2H-NbTe2 (P63/mmc) by PBEsol+DMFT → Sommerfeld parameter γ 7.686 mJ/(mol K²); vs lab value: NbTe2 (C2/m): Sommerfeld coefficient 3 mJ/(mol K²)
Na$_2$CdTe$_2$ (Ibam) by r2SCAN+rVV10, harmonic, at constant volume → harmonic heat capacity C$_V$ at 298 K (r2SCAN) 122.0 J/(mol K)
α-cadmium sulfate (CdSO4), external pressure of 8 GPa by DFT (PBEsol) → lowest zone-centre optic mode frequency (negative when imaginary) 62.26 cm⁻¹, average linear CTE at 300 K 7.661 10⁻⁶/K, thermodynamic Grüneisen parameter γ$_{th}$ at 300 K 1.079, isobaric heat capacity at 300 K 100.20 J/(mol K), S(298.15 K) 117.30 J/(mol K); vs lab value: CdSO4 (Pmn21) at ambient pressure: heat capacity 99.6 J/(mol K) (298.15 K, calorimetry); CdSO4 (orthorhombic, Pmn21) at ambient pressure: standard entropy 123 J/(mol K) (298 K)
La$_4$Zn$_2$S (C2/m) by DFT (r2SCAN) → E_above_hull 69 meV atom⁻¹, atomization energy per atom 3.91 eV per atom, density of states at the Fermi energy 0.80 per eV per atom, γ$_{band}$ 13.09 mJ/(mol K²), mass per unit volume 5.75 g/cc
CuGa$_2$Te$_4$ (I-42m) by r2SCAN+rVV10 → E_above_hull 39 meV atom⁻¹, atomization energy per atom 3.17 eV per atom, density of states at the Fermi energy 0.48 per eV per atom, γ$_{band}$ 7.98 mJ/(mol K²), mass per unit volume 5.89 g/cc, energy of formation including the spin-orbit interaction -0.284 eV per atom
LaIr$_2$Sn$_2$ (I4/mmm) by DFT (r2SCAN) → E_above_hull 65 meV atom⁻¹, atomization energy per atom 5.55 eV per atom, density of states at the Fermi energy 0.68 per eV per atom, γ$_{band}$ 8.00 mJ/(mol K²), mass per unit volume 11.43 g/cc, energy of formation including the spin-orbit interaction -0.609 eV per atom
Bi$_2$CoSbO$_8$ (Cmmm) by r2SCAN+U → E_above_hull 90 meV atom⁻¹, density of states at the Fermi energy 0.13 per eV per atom, γ$_{band}$ 3.6 mJ/(mol K²), mass per unit volume 7.82 g/cc, energy of formation including the spin-orbit interaction -1.186 eV per atom
BaPt2Cd4 (P42/mnm) by DFT (r2SCAN) → E_above_hull 0.0 meV atom⁻¹, atomization energy per atom 3.07 eV per atom, density of states at the Fermi energy 0.33 per eV per atom, γ$_{band}$ 5.46 mJ/(mol K²), mass per unit volume 10.22 g/cc, energy of formation including the spin-orbit interaction -0.517 eV per atom
PtAg$_3$Au$_4$ (Immm) by DFT (r2SCAN) → E_above_hull 60 meV atom⁻¹, atomization energy per atom 3.51 eV per atom, density of states at the Fermi energy 0.26 per eV per atom, γ$_{band}$ 4.80 mJ/(mol K²), mass per unit volume 15.7 g/cc, energy of formation including the spin-orbit interaction -0.006 eV per atom
NbAu$_5$ (P2/m) by PBEsol+DMFT → Sommerfeld parameter γ 20.082 mJ/(mol K²)
LaHfCo$_{10}$ (Pmmm) by DFT (r2SCAN) → E_above_hull 76 meV atom⁻¹, atomization energy per atom 4.82 eV per atom, density of states at the Fermi energy 0.77 per eV per atom, γ$_{band}$ 21.8 mJ/(mol K²), mass per unit volume 9.15 g/cc, energy of formation including the spin-orbit interaction -0.023 eV per atom
beta-lead(II) oxide (PbO) by r2SCAN+rVV10 → molar heat capacity at constant volume at 50 K 16.8 J/(mol K), molar heat capacity at constant volume at 100 K 27.0 J/(mol K), molar heat capacity at constant volume at 200 K 39.2 J/(mol K), molar heat capacity at constant volume at 298 K 44.2 J/(mol K), molar heat capacity at constant volume at 600 K 48.4 J/(mol K), molar heat capacity at constant volume at 1000 K 49.4 J/(mol K); vs lab value: heat capacity 45.8 J/(mol K) (298.15 K, evaluated compilation)
C15 TaV2 (Fd-3m) by DFT (r2SCAN) → molar heat capacity at constant volume at 50 K 15.9 J/(mol K), molar heat capacity at constant volume at 100 K 42.9 J/(mol K), molar heat capacity at constant volume at 200 K 63.6 J/(mol K), molar heat capacity at constant volume at 298 K 69.3 J/(mol K), molar heat capacity at constant volume at 600 K 73.5 J/(mol K), molar heat capacity at constant volume at 1000 K 74.4 J/(mol K)
In$_{24.1}$Ga$_{10}$Mg$_{7.5}$O$_{58.5}$ glass by r2SCAN+rVV10 (remark: a learned potential made the glass) → phonon entropy at 300 K 2.49 k_B per atom, energy of zero-point motion 64.4 meV atom⁻¹
calcium zirconium phosphate (CaZr$_4$(PO$_4$)$_6$) (R-3) by DFT (r2SCAN) → molar heat capacity at constant volume at 50 K 102 J/(mol K), molar heat capacity at constant volume at 100 K 245 J/(mol K), molar heat capacity at constant volume at 200 K 448 J/(mol K), molar heat capacity at constant volume at 298 K 574 J/(mol K), molar heat capacity at constant volume at 600 K 752 J/(mol K), molar heat capacity at constant volume at 1000 K 822 J/(mol K)
CaAu4In (Cmcm) by DFT (r2SCAN) → E_above_hull 44 meV atom⁻¹, atomization energy per atom 3.51 eV per atom, density of states at the Fermi energy 0.31 per eV per atom, γ$_{band}$ 4.32 mJ/(mol K²), mass per unit volume 12.48 g/cc, energy of formation including the spin-orbit interaction -0.478 eV per atom
Sc2TaC2 (P-3m1) by r2SCAN, harmonic, at constant volume → harmonic heat capacity C$_V$ at 298 K (r2SCAN) 95.0 J/(mol K)
CaAu$_8$Al$_2$ (C2/m) by DFT (r2SCAN) → E_above_hull 39 meV atom⁻¹, atomization energy per atom 3.72 eV per atom, density of states at the Fermi energy 0.26 per eV per atom, γ$_{band}$ 6.7 mJ/(mol K²), mass per unit volume 13.68 g/cc, energy of formation including the spin-orbit interaction -0.403 eV per atom
Ag2TeO5 (Cc) by DFT (r2SCAN) → 50 K vibrational entropy 22.4 J/(mol K), 100 K vibrational entropy 60.8 J/(mol K), 200 K vibrational entropy 130.4 J/(mol K), 298 K vibrational entropy 187.2 J/(mol K), 600 K vibrational entropy 308.0 J/(mol K), 1000 K vibrational entropy 405.6 J/(mol K)
SrTiIr (P4/nmm) by PBEsol+DMFT → Sommerfeld parameter γ 8.985 mJ/(mol K²)
Co$_2$Ag$_2$Cu$_3$ (R3m) by PBEsol+DMFT → Sommerfeld parameter γ 94.29 mJ/(mol K²)
holmium tetraboride (HoB$_4$) (P4/mbm) by DFT (r2SCAN) → E_above_hull 0.0 meV atom⁻¹, density of states at the Fermi energy 0.10 per eV per atom, γ$_{band}$ 1.15 mJ/(mol K²), mass per unit volume 6.92 g/cc; vs lab value: density 6.84 g/cm³
Ni$_2$Sn$_3$ (P-3m1) by PBEsol+DMFT → Sommerfeld parameter γ 6.615 mJ/(mol K²)
Al$_4$Co$_5$ (I4/mmm) by PBEsol+DMFT → Sommerfeld parameter γ 54.603 mJ/(mol K²)
TiVWIr (F-43m) by DFT (r2SCAN) → E_above_hull 86 meV atom⁻¹, atomization energy per atom 6.59 eV per atom, density of states at the Fermi energy 0.21 per eV per atom, γ$_{band}$ 2.00 mJ/(mol K²), mass per unit volume 13.59 g/cc, energy of formation including the spin-orbit interaction -0.474 eV per atom
Y2PtS (Cmcm) by DFT (r2SCAN) → E_above_hull 4 meV atom⁻¹, atomization energy per atom 6.02 eV per atom, density of states at the Fermi energy 0.45 per eV per atom, γ$_{band}$ 4.28 mJ/(mol K²), mass per unit volume 7.64 g/cc, energy of formation including the spin-orbit interaction -1.793 eV per atom
MnSbF2 (R-3m) by r2SCAN+U+rVV10 → E_above_hull 315 meV atom⁻¹, density of states at the Fermi energy 0.22 per eV per atom, γ$_{band}$ 2.12 mJ/(mol K²), mass per unit volume 4.49 g/cc, energy of formation including the spin-orbit interaction -1.897 eV per atom
CaZnSiO$_4$·H$_2$O (Cc) by DFT (r2SCAN) → 50 K vibrational entropy 8 J/(mol K), 100 K vibrational entropy 35 J/(mol K), 200 K vibrational entropy 98 J/(mol K), 298 K vibrational entropy 152 J/(mol K), 600 K vibrational entropy 278 J/(mol K), 1000 K vibrational entropy 386 J/(mol K)
Li2ZnSnS4 (Pc) by DFT (r2SCAN) → 50 K vibrational entropy 23.2 J/(mol K), 100 K vibrational entropy 68.0 J/(mol K), 200 K vibrational entropy 152.8 J/(mol K), 298 K vibrational entropy 218.4 J/(mol K), 600 K vibrational entropy 348.8 J/(mol K), 1000 K vibrational entropy 448.8 J/(mol K)
Mn$_2$NiBe (P4/nmm) by r2SCAN, quasi-harmonic to first order, at constant pressure, with the electrons' part, if any → r2SCAN-calculated heat capacity Cp at 300 K 90.0 J/(mol K)
CrPt6In (P4/mmm) by DFT (r2SCAN) → E_above_hull 7 meV atom⁻¹, atomization energy per atom 5.37 eV per atom, density of states at the Fermi energy 1.17 per eV per atom, γ$_{band}$ 22.00 mJ/(mol K²), mass per unit volume 17.91 g/cc, energy of formation including the spin-orbit interaction -0.354 eV per atom
CrRuRhSi (F-43m) by DFT (r2SCAN) → E_above_hull 65 meV atom⁻¹, atomization energy per atom 5.45 eV per atom, density of states at the Fermi energy 0.89 per eV per atom, γ$_{band}$ 8.36 mJ/(mol K²), mass per unit volume 9.10 g/cc